Computed values

La₃P₂Se in Immm by r2SCAN+rVV10 => EFG V_zz (P) 0.53 ×10²¹ V/m², η_Q(P) 0.59, EFG V_zz (Se) -1.88 ×10²¹ V/m², η_Q(Se) 0.42
MoTa₃W₆ in P2₁/m by r²SCAN => bandgap calculated with spin–orbit coupling (SOC) 0.00 eV
K2MgZnP2 in Ibam by r2SCAN shifted to the HSE06 gap => n(0) 2.53, ε_inf 6.39, refractive index at 589 nm 2.80, Δn (long-wavelength limit) 0.117, birefringence Δn at 589 nm 0.184, direct-transition absorption onset at α = 1 × 10⁴ cm⁻¹ 2.45 eV
F₆HoKRb₂ in P2₁/c by r²SCAN => highest LO frequency of the IR-active modes 441 1/cm
LuRh₂(110) on top of HoMg(110) by r2SCAN+rVV10 => work of separation 3.57 J/m², shortest interatomic distance across the interface 2.51 Å, contact potential difference Φ(LuRh₂) − Φ(HoMg) 0.508 eV
GaIn₄Mg₂ in P1 by r²SCAN => ρλ along the worst axis 14.2 ×10⁻¹⁶ Ω m²
La₆N₂Sn₃ in I4/mmm by r²SCAN => DOS(E_F) 0.14 per eV per atom
Ge₃Ir₃KTh in P4/nmm by r2SCAN+rVV10 => Wulff-averaged surface energy 0.38 J/m², Wulff area ratio A_{hkl}/A_total for the dominant form 77 %, Wulff shape flatness 6.94, elongation of the equilibrium morphology 1, sphericity of the Wulff shape 0.53, energy of formation of a 5 nm nanocrystal -0.497 eV per atom
Pd₃P₂S₈(0001)/SrZnO₂(001) interface by r2SCAN+rVV10 with HSE06 band edges => ΔE_v (Pd₃P₂S₈ relative to SrZnO₂) -0.992 eV, ΔE_c (Pd₃P₂S₈ relative to SrZnO₂) -2.32 eV
RhAsTe in P213, at 300 K by r²SCAN => median mean free path of heat carriers 87 nm, median velocity of the phonons responsible for heat conduction 2.7 km s⁻¹, median τ of heat-carrying phonons 30 ps
Ca6Ge2NF in Fm-3m by r²SCAN => bulk-to-shear modulus ratio 1.16, speed of longitudinal sound waves 6.02 km s⁻¹, S-wave velocity V_S 3.82 km s⁻¹, Debye-averaged speed of sound 4.20 km s⁻¹, Debye temperature θ_D 448 K, minimum lattice thermal conductivity κ_min 0.98 W/(m K)
SmPdSb in P63/mmc, (0001) surface, ending in half a plane of Sm over PdSb by r²SCAN => electron work function 2.09 eV
C₇H₆BFO₂ in P1̄ by r2SCAN+rVV10 => volume 9.3 A^3/atom [measured: volume 9.85 Å³/atom (100 K, diffraction)]
Ga₄RhSc in Cmcm by r²SCAN => Bader volume averaged over Sc sites 12.1 Å^3, Bader volume averaged over Rh sites 19.8 Å^3, Bader volume averaged over Ga sites 17.1 Å^3
NbRu3Ga2 in P4/mmm by r²SCAN => absorptive part of the interband relative permittivity at 3 eV 25, absorptive part of the interband relative permittivity at 5 eV 14
GaPt₄V₅ in P4/mmm by r²SCAN => number of 3d electrons per vanadium atom in filled states 3.9, centre of gravity of the occupied V 3d states with respect to the Fermi energy -1.80 eV, number of 5d electrons per platinum atom in filled states 8.8, centre of gravity of the occupied Pt 5d states with respect to the Fermi energy -4.31 eV, number of 4s electrons per gallium atom in filled states 1.1, centre of gravity of the occupied Ga 4s states with respect to the Fermi energy -7.15 eV
Fm-3m Ag(110) on P-4m2 AlGaAs2(100) [zincblende (110)] by r2SCAN+rVV10 => shortest interatomic distance across the interface 2.55 Å, dipole-induced potential shift at the interface -0.44 eV
TlSe-type In₀.₅Ga₀.₅Se by r2SCAN+rVV10 => partial DOS of In 5s states at E_F per eV and In atom 0.032, partial DOS of In 5p states at E_F per eV and In atom 0.021, partial DOS of Ga 4s states at E_F per eV and Ga atom 0.00, partial DOS of Ga 4p states at E_F per eV and Ga atom 0.001, partial DOS of Se 4p states at E_F per eV and Se atom 0.031
Ce₃Rb₄SbSe₈ in R3̄m by r2SCAN+rVV10 => modulus of the Ce atomic spin moment with SO coupling 1.00 Bohr magnetons, net spin moment μ_S from a spin-orbit calculation 0.99 μB per formula unit
N₂OTi₂ in P1 by r²SCAN => distance between the nearest titanium and nitrogen atoms 1.93 Å, distance between the nearest titanium and oxygen atoms 1.94 Å
CuIn₃Mg₃Pd₂ in P6̄2m by r²SCAN => EFG V_zz (In) 8.43 ×10²¹ V/m², η_Q(In) 0.40, In quadrupolar coupling constant C_Q (absolute value) 157 MHz, frequency of the uppermost In NQR line 25.9 MHz
Au₂SbY₅ in I4/mcm by r²SCAN => number of 5p electrons per antimony atom in filled states 3.9, centre of gravity of the occupied Sb 5p states with respect to the Fermi energy -3.02 eV
Ag₂Sc₃Y in Pmc2₁ by r²SCAN => Bader volume averaged over Y sites 18.6 Å^3, Bader volume averaged over Sc sites 14.4 Å^3, Bader volume averaged over Ag sites 38.6 Å^3
LaNi₂Zn₅ in Immm by r²SCAN => elastic constant C11 117 GPa, elastic constant C12 75.1 GPa, elastic constant C13 58.8 GPa, elastic constant C22 161 GPa, elastic constant C23 65.2 GPa, elastic constant C33 115 GPa